Simulation summary

PuI2 (space group P63mc) by r2SCAN+rVV10 => 6d orbital population per Pu atom (occupied states) 2.0, 5f orbital population per Pu atom (occupied states) 5.7, centroid of the occupied Pu 5f PDOS (EF = 0) -0.97 eV, 5p orbital population per I atom (occupied states) 5.1, centroid of the occupied I 5p PDOS (EF = 0) -4.29 eV
TlPaTeO6 (space group P-31c) by DFT (r2SCAN) => electron effective mass in the ab plane 28 m₀, electron effective mass along c 17 m₀
Zn3ScGaO6 (space group R3m) by DFT (r2SCAN) (remark: signs depend on the cell's orientation) => second-order nonlinear coefficient d31 1.79 pm/V, second-order nonlinear coefficient d33 0.54 pm/V, second-order nonlinear coefficient d22 0.06 pm/V
(100)-oriented tetragonal Zn₂Cd₃Te₅ surface (space group I4̄m2), t_film = 8.9 Å by DFT (PBEsol) => surface energy 0.3 J m⁻²
triclinic V₄Bi₆CaO₂₀ (space group P1̄), lithium at the calcium position, under the most favorable growth conditions for the defect by r2SCAN with HSE06 band edges (remark: further charges may be stable) => midgap formation energy 0.13 eV
CsFeP2O7 (space group P21/c) by r2SCAN+U => ΘCW -59 K
tetragonal GaAu₁₂Mg₃ (space group P4/mmm) by DFT (r2SCAN) => ε″ (interband, 0.5 eV) 101, ε″ (interband, 0.75 eV) 29, ε″ (interband, 1 eV) 14, ε″ (interband, 1.25 eV) 7.5, ε″ (interband, 1.5 eV) 4.8, ε″ (interband, 2 eV) 8.7
Y3Pd2In (space group P4/mmm) by DFT (r2SCAN) => real relative permittivity (n² − k²) at 633 nm 0.33, imaginary part of the dielectric function at 633 nm 14
Ag2Au2Sn (space group P4/mbm) by DFT (r2SCAN) => bandwidth of hyperbolic dispersion 0.00 eV, absorptive part ε2 of the interband dielectric function averaged from 800 to 2500 nm 62
orthorhombic BiAu₂Sb (space group Pmmn) by r2SCAN+rVV10 => bulk elastic modulus 96 GPa
hexagonal Sn₂Pd₆Te (space group P6̄2m), neutral vacancy on the tin sublattice, calculated in a cell of 27 atoms by r2SCAN-L => density of states within about 0.4 eV of the Fermi energy 0.340 states/eV per atom
tetragonal HfCu₄Te₄ (space group I4̄2m) by r2SCAN with spin–orbit coupling (remark: The undoped crystal's own electrons and holes change the coefficient by 10 μV/K or more up to 10¹⁸ per cm³ at 900 K, and the second set's often at heavier doping and lower temperature too. Those values hang on the gap, and on giving electrons and holes the same relaxation time. r2SCAN usually makes a gap too narrow. HSE06 gives these bands a gap of 1.88 eV) => intrinsic S at T = 900 K (DOS scattering model) 132 μV K⁻¹
rhombohedral AuSiP (space group R3m), T/K = 300 by DFT (r2SCAN) => cubic-to-harmonic force ratio in percent at classical thermal displacements 15, four-phonon percentage of the total scattering rate of heat-carrying phonons 28, coherences' conductivity κC as a percentage of total lattice thermal conductivity 0.00
(010)-oriented MAB phase manganese aluminium boride surface (space group Cmmm), outermost layer a half-occupied layer of Al, subsurface Mn by DFT (r2SCAN) => scalar surface stress ½ Tr f (positive if tensile) 1.0 N/m
rhombohedral Ce₇O₁₂ (space group R3̄) by r2SCAN+U => unscreened plasma frequency 0.22 eV, rms Fermi velocity ⟨v_F²⟩^(1/2) 0.12 ×10⁵ m/s, ρ0 × λ 139 ×10⁻¹⁶ Ω m², minimum plasma energy ħω_p 0.19 eV, largest intraband plasma frequency 0.26 eV, ρλ along the most favorable axis 104 ×10⁻¹⁶ Ω m²
tetragonal Bi₃AuPd₄Ba₂ (space group P4̄m2), in the unit cell of Ba₂Pd₄AuSb₃ by DFT (PBEsol) => density of states within about 0.2 eV of the Fermi energy 0.451 states/eV per atom
hexagonal Sc₃Ca (space group P6̄m2) by DFT (r2SCAN) => EFG tensor eigenvalue Vzz for Ca -4.96 ×10²¹ V/m², asymmetry parameter η of the Ca EFG tensor 0.00, magnitude of e²qQ/h at the Ca site 4.89 MHz, position of the highest-frequency peak in the calcium NQR spectrum 1.05 MHz
TaNiPd6 (space group I4/mmm) by DFT (r2SCAN) => resistivity–mean free path product along the worst axis 18.8 ×10⁻¹⁶ Ω m²
Hf3C2N (space group Immm) by DFT (r2SCAN) (remark: metallic, and in good metals electrons carry most of the heat) => electronic thermal conductivity from the Wiedemann–Franz law at room temperature 65 W m-1 K-1, bulk modulus divided by modulus of rigidity 1.25, longitudinal wave speed cL 6.41 km/s, S-wave velocity VS 3.99 km/s, mean acoustic wave velocity 4.39 km/s, T_Debye 568 K, glass limit of κ_lat 1.5 W m-1 K-1
(110)-oriented monoclinic NbNaSiO₅ surface (space group P2₁/c) by r2SCAN+rVV10 (remark: perhaps lowered by a distortion) => surface energy 1.2 J m⁻²
triclinic AuFe₂TlBr₈ (space group P1̄) by r2SCAN+U+rVV10 => formation enthalpy -0.6 eV per atom
a-Si₀.₅₂La₀.₃₁B₀.₁₇O₀.₈₈N₀.₅₈₇ by DFT (r2SCAN) (remark: a learned potential made the glass) => ε(0) 12.6
cubic thallous telluride (space group Fm3̄m) by DFT (PBEsol) => modulus of elasticity in shear 1 GPa, Young's modulus (Y) 4 GPa
cubic Fe₃Mo (space group Fm3̄m) by r2SCAN with spin–orbit coupling => orbital moment μL of Mo for spins parallel to the a axis 0.005 μ_B
tetragonal AlCrRu₂ (space group P4/mmm) by DFT (r2SCAN) => formation enthalpy -0.3 eV per atom
orthorhombic Al₄ZnY (space group Cmcm) by DFT (r2SCAN) => ε″ (interband, 0.5 eV) 102, ε″ (interband, 0.75 eV) 82, ε″ (interband, 1 eV) 72, ε″ (interband, 1.25 eV) 54, ε″ (interband, 1.5 eV) 39, ε″ (interband, 2 eV) 29
rhombohedral germanium(II) selenide (space group R3m) by r2SCAN+rVV10 => volume per atom 23 Å^3/atom; vs expt.: GeSe (Pnma): volume = 22.57 Å³/atom (diffraction)
cubic IrMoTaTi (space group F4̄3m) by DFT (r2SCAN) => intrinsic resistivity at 300 K 11 μΩ·cm
monoclinic SbPO₂Cl₆ (space group P2₁/c) by r2SCAN+rVV10 => b-axis hole effective mass 3.6 m₀, c-axis hole mass mh,c 5.5 m₀, effective mass of holes normal to the (100) plane 42 m₀
hexagonal AlGaNb₄C₂ (space group P6̄m2) by DFT (r2SCAN) => 4d orbital population per Nb atom (occupied states) 4.1, centroid of the occupied Nb 4d PDOS (EF = 0) -3.22 eV, 4s orbital population per Ga atom (occupied states) 1.1, centroid of the occupied Ga 4s PDOS (EF = 0) -6.46 eV, 4p orbital population per Ga atom (occupied states) 2.1, centroid of the occupied Ga 4p PDOS (EF = 0) -3.00 eV
SrRhSb2 (space group Cmcm) by r2SCAN+rVV10 => 4d orbital population per Rh atom (occupied states) 8.6, centroid of the occupied Rh 4d PDOS (EF = 0) -2.73 eV, 5s orbital population per Sb atom (occupied states) 1.7, centroid of the occupied Sb 5s PDOS (EF = 0) -9.81 eV, 5p orbital population per Sb atom (occupied states) 3.7, centroid of the occupied Sb 5p PDOS (EF = 0) -3.31 eV
monoclinic Ni₅AgCo₂ (space group P2), -0.75% biaxial strain parallel to (001) by PET-OMat-S (machine-learned potential) => volume per atom 12 Å^3/atom